1. SrAg2IrCl8 (P2/m): r2SCAN+rVV10 volume 24.0 Å³/atom
2. As2Se3 (C2/m), uniaxially strained by -1% along [010]: rev-vdW-DF2 volume 23.9 Å³/atom [measured: unstrained As2Se3 (C2/m): volume 23.13 Å³/atom (diffraction)]
3. NbCu2 (P6/mmm): r2SCAN volume 13.5 Å³/atom
4. SmScO3 (Pnma): MACE-MPA-0 (machine-learned potential) volume 12.9 Å³/atom [measured: volume 12.70 Å³/atom (diffraction)]
5. MgAg2SiTeSe3 (Cm), 50% unlike-species pairs, Cm ordering: PBEsol volume 26.2 Å³/atom
6. Na2Tl3PuO6 (C2/m): r2SCAN+U volume 16.5 Å³/atom
7. Sr3ZnSb2O9 (P-3m1): r2SCAN volume 12.8 Å³/atom
8. TaRhCoZn (I-4m2), at 5 gigapascals: PBEsol volume 13.1 Å³/atom
9. Na8Mo2N4SO3 (P1): r2SCAN volume 16.1 Å³/atom
10. ZrMoGe2Sb2 (P4mm): PET-MAD-S 1.6 (machine-learned potential) volume 19.6 Å³/atom
11. Y2In3Ge3 (Pmmm): r2SCAN volume 22.2 Å³/atom
12. Ba7Sb3N2 (I4/mmm), at 3 gigapascals: SG4 volume 31.6 Å³/atom